{"compound": "Li4AgCl5", "space_group": "P3m1, No. 156", "method": "DFT (r2SCAN)", "formation energy per atom [eV per atom]": -1.77}
{"compound": "Ti4IrPd", "space_group": "P4/mmm, No. 123", "method": "DFT (r2SCAN)", "electric field gradient Vzz at Pd [×10²¹ V/m²]": -6.09, "asymmetry parameter of the electric field gradient at Pd": 0.00, "Pd quadrupolar coupling magnitude [MHz]": 97.2, "highest NQR transition frequency for Pd [MHz]": 29.2}
{"compound": "C12H24B2F8GdNa5O21", "space_group": "R32, No. 155", "method": "r2SCAN+rVV10", "average Bader charge of Na [e]": 0.90, "average Bader charge of Gd [e]": 2.29, "average Bader charge of H [e]": 0.35, "average Bader charge of B [e]": 2.52, "average Bader charge of C [e]": 1.10, "average Bader charge of O [e]": -1.26}
{"compound": "CsCeMo2O8", "space_group": "P-3m1, No. 164", "method": "r2SCAN+U", "formation energy per atom [eV per atom]": -2.50}
{"compound": "CrNi", "space_group": "Pm-3m, No. 221", "method": "hybrid DFT (HSE06)", "largest atomic spin magnetic moment [μ_B]": 3.472}
{"compound": "P4/mmm TiAlN2 (001) [rock salt (100)] on an Immm LiC (101) substrate", "method": "r2SCAN+rVV10", "shortest interatomic distance across the interface [Å]": 2.05, "dipole potential step across the interface [eV]": -0.47}
{"compound": "δ-Ho2Si2O7", "space_group": "Pnma, No. 62", "method": "r2SCAN shifted to the HSE06 gap", "remark": "4f levels left out", "photon energy at which the direct absorption coefficient reaches 1 μm⁻¹ [eV]": 7.58, "calculated blueshift of the absorption onset from the bandgap [eV]": 0.64, "photon energy at which the direct absorption coefficient reaches 10 μm⁻¹ [eV]": 8.22, "linear absorption coefficient (direct transitions, 589 nm) [per μm]": 0.00, "ideal PCE at 0.5 μm absorber thickness (direct transitions only) [%]": 0.0}
{"compound": "SrNiF6", "space_group": "R-3m", "system": "(10-10) surface, ending in F (out of 3 F) over 2 F (out of 3 F) and SrNi", "method": "r2SCAN+U", "occupied surface-state energy relative to the VBM [eV]": 0.47, "direction-averaged surface stress (tensile positive) [N/m]": 0.8}
{"compound": "La3TiSb5", "space_group": "P63/mcm, No. 193", "method": "DFT (r2SCAN)", "ħΩ_p [eV]": 3.1, "root-mean-square Fermi velocity [×10⁶ m/s]": 0.53, "DOS at EF summed over both spin channels [per eV per atom]": 0.36, "electron–phonon mass-enhancement parameter λ": 0.36, "transport e-ph coupling strength (λtr)": 0.47, "phonon energy at 50% of the integrated transport EPC strength λtr [meV]": 12}
{"compound": "HfZr2N", "space_group": "Cmc21, No. 36", "method": "r2SCAN, from the Fermi surface", "direction-averaged plasma frequency [eV]": 2.54}
{"compound": "LuP3O9", "space_group": "Cc", "method": "DFT (r2SCAN)", "volume per atom [Å³/atom]": 14.3, "observed": "LuP3O9 (R-3): volume 14.67 Å³/atom (100 K, diffraction)"}
{"compound": "C6H4S4", "space_group": "P21/c, No. 14", "method": "r2SCAN+D3(BJ)", "volume per atom [Å³/atom]": 13.6, "observed": "volume 13.96 Å³/atom (150 K, diffraction)"}
{"compound": "C10H18O6", "space_group": "P21/c", "method": "r2SCAN+rVV10 shifted to the HSE06 gap", "photon energy at which the direct absorption coefficient reaches 1 μm⁻¹ [eV]": 7.59, "calculated blueshift of the absorption onset from the bandgap [eV]": 0.16, "photon energy at which the direct absorption coefficient reaches 10 μm⁻¹ [eV]": 8.24, "linear absorption coefficient (direct transitions, 589 nm) [per μm]": 0.00, "ideal PCE at 0.5 μm absorber thickness (direct transitions only) [%]": 0.0}
{"compound": "RuNbO4", "space_group": "I41md", "system": "(110) surface, 9.6 Å film", "method": "SOGGA", "remark": "doubtful: it includes the strain energy of another functional's geometry", "surface energy [J/m^2]": 1.36}
{"compound": "FeCu2Ga4", "space_group": "I4/mmm, No. 139", "system": "under biaxial strain of -2% in the (100) plane", "method": "hybrid DFT (HSE06)", "lowest zone-center optical phonon frequency (negative if imaginary) [1/cm]": 73.28}
{"compound": "rock-salt SnSe", "space_group": "Fm-3m", "system": "+1.5% biaxial strain in the (111) plane", "method": "DFT (r2SCAN)", "volume per atom [Å³/atom]": 27.5, "observed": "unstrained SnSe (Fm-3m): volume 27.27 Å³/atom (diffraction)"}
{"compound": "B1 lutetium mononitride", "method": "hybrid DFT (HSE06)", "high-frequency dielectric constant": 8.36, "refractive index (RI)": 2.89, "n_max − n_min": 0.000, "below-gap reflectance": 0.236, "αe [Å³ per formula unit]": 4.51}
{"compound": "KPt2S3", "space_group": "R-3m, No. 166", "system": "phosphorus substitutional on sulfur", "method": "hybrid DFT (HSE06)", "(+/0) defect level above the top of the valence band [eV]": 0.57, "(+/0) defect level below the bottom of the conduction band [eV]": 1.55, "(0/−) defect level above the top of the valence band [eV]": 1.19, "(0/−) defect level below the bottom of the conduction band [eV]": 0.92}
{"compound": "CaZnSi", "space_group": "P63/mmc", "method": "DFT (r2SCAN)", "calculated E_gap [eV]": 0.00}
{"compound": "Ga2TeS2", "space_group": "I41md, No. 109", "system": "tellurium antisite on the gallium site", "method": "DD-RSH-CAM", "remark": "further charges may be stable", "(3+/+) defect level above the top of the valence band [eV]": 0.30, "(3+/+) defect level below the bottom of the conduction band [eV]": 3.18, "(+/0) defect level above the top of the valence band [eV]": 1.14, "(+/0) defect level below the bottom of the conduction band [eV]": 2.35, "(0/−) defect level above the top of the valence band [eV]": 1.42, "(0/−) defect level below the bottom of the conduction band [eV]": 2.06}
{"compound": "Pb2Bi2Se5", "space_group": "P-3m1, No. 164", "method": "r2SCAN with spin–orbit coupling", "valence-band spin-splitting energy [meV]": 0.00, "spin-splitting parameter α of the valence band [eV Å]": 0.00, "conduction-band spin splitting [meV]": 0.00, "spin-splitting parameter α of the conduction band [eV Å]": 0.00}
{"compound": "ScFe2Ge2", "space_group": "Pbcm, No. 57", "method": "DFT (r2SCAN)", "scandium 3d occupation number per atom": 2.0, "scandium 3d band centre (filled states only, valence band top at zero) [eV]": -2.39, "iron 3d occupation number per atom": 6.9, "iron 3d band centre (filled states only, valence band top at zero) [eV]": -2.40, "germanium 4s occupation number per atom": 1.4, "germanium 4s band centre (filled states only, valence band top at zero) [eV]": -9.52}
{"compound": "Sr2AuAs", "space_group": "Fm-3m, No. 225", "system": "absolute temperature 300 K", "method": "r2SCAN+rVV10", "50% thermal conductivity accumulation frequency [1/cm]": 78, "90% thermal conductivity accumulation frequency [1/cm]": 128}
{"compound": "Ca2LaScSe4", "space_group": "P2/m, No. 10", "method": "r2SCAN+rVV10", "3d-projected local density of states at the Fermi level per eV per calcium atom": 0.27, "5d-projected local density of states at the Fermi level per eV per lanthanum atom": 0.89, "4f-projected local density of states at the Fermi level per eV per lanthanum atom": 0.16, "3d-projected local density of states at the Fermi level per eV per scandium atom": 1.70, "4p-projected local density of states at the Fermi level per eV per selenium atom": 0.061}